DFT results

monoclinic TlPbCoCl5 [C2/c, No. 15]
functional: r2SCAN+U+rVV10
volume: 30 Å³/atom

monoclinic NaTl2AcBr6 [P2_1/c, No. 14]
functional: r2SCAN+rVV10
volume: 34 Å³/atom

orthorhombic Y2ScPt2In3 [Amm2, No. 38]
functional: DFT (r2SCAN)
elastic constant (C11): 116 GPa
elastic constant (C12): 73.6 GPa
elastic constant (C13): 63.9 GPa
elastic constant (C22): 141 GPa
elastic constant (C23): 72.4 GPa
elastic constant (C33): 158 GPa

akimotoite (MgSiO3) [R-3], interstitial H
functional: r2SCAN with HSE06 band edges
zero phonon line (hole capture at charge -1): 5.53 eV
relaxation energy (hole capture at charge -1): 2.72 eV
mean phonon energy (hole capture at charge -1): 90 meV
lower bound on the Huang Rhys factor (hole capture at charge -1): 30.1
classical barrier to nonradiative capture (hole capture at charge -1): 0.73 eV
emission peak if radiative (hole capture at charge -1): 2.81 eV

half-Heusler YPdSb
functional: DFT (r2SCAN)
electronic permittivity: 15.7
ionic permittivity: 2.31
refractive index: 3.96
birefringence: 0.000
reflectance below the gap: 0.356
electronic polarisability: 14.1 Å³ per formula unit

orthorhombic perovskite CaZrS3, hole carriers
functional: r2SCAN+SOC
Seebeck coefficient at 600 K (doping 1e+18 per cm³): 566 μV/K
Seebeck coefficient at 600 K (doping 1e+19 per cm³): 371 μV/K
Seebeck coefficient at 600 K (doping 1e+20 per cm³): 204 μV/K
Seebeck coefficient at 600 K (doping 1e+21 per cm³): 103 μV/K

K2CuP [Cmcm]
functional: an optimally tuned hybrid (PBE-based, with a spin-orbit correction)
calculated excess of the least direct gap over the band gap, by the optimally tuned hybrid: 0.12 eV

trigonal Ni3Mo8N12 [P312, No. 149]
functional: DFT (r2SCAN)
density: 8.01 g/cm³
energy above competing phases: 58 meV/atom
cohesive energy: 5.46 eV/atom
states at Fermi level: 0.33 per eV per atom

Au5Zn3 [Cmmm]
functional: DFT (r2SCAN)
mean Bader charge (Au): -0.39 e
mean Bader charge (Zn): 0.66 e

orthorhombic La2RhSi3 [Fmmm, No. 69]
functional: DFT (r2SCAN)
permittivity at 633 nm (ε1): 6.9
permittivity at 633 nm (ε2): 19

tetragonal Zr2Cu2SnSiAs2 [P-4m2, No. 115]
functional: DFT (r2SCAN)
plasma frequency: 2.82 eV
rms Fermi velocity: 6.33 ×10⁵ m/s
resistivity times mean free path: 40.5 ×10⁻¹⁶ Ω m²
lowest plasma frequency: 1.83 eV
highest plasma frequency: 3.20 eV
resistivity times mean free path along best axis: 32.9 ×10⁻¹⁶ Ω m²

SrLa3NiCoO8 [Pm]
functional: r2SCAN+U
energy above hull: 0.0 meV/atom
density: 6.69 g/cm³

monoclinic Ni2BC [C2/m, No. 12], 2 + 2 superlattice
functional: DFT (r2SCAN)
bulk modulus: 232 GPa

KVO3 [Pbcm]
functional: r2SCAN+D4
lattice constant a: 5.158 Å
lattice constant b: 10.615 Å
lattice constant c: 5.634 Å
measured: a = 5.176, b = 10.794, c = 5.68 Å (diffraction, on the paper's own axes)

amorphous 56.9Al2O3·37.4HfO2·5.7Nb2O5
functional: r2SCAN+rVV10
remark: a learned potential made the glass
electronic dielectric constant: 3.44
static dielectric constant: 12.4

tetragonal MgIn2Sn [P4mm, No. 99]
functional: DFT (r2SCAN)
plasma frequency: 8.26 eV
rms Fermi velocity: 12.4 ×10⁵ m/s
resistivity times mean free path: 9.55 ×10⁻¹⁶ Ω m²
lowest plasma frequency: 7.84 eV
highest plasma frequency: 8.45 eV
resistivity times mean free path along best axis: 9.17 ×10⁻¹⁶ Ω m²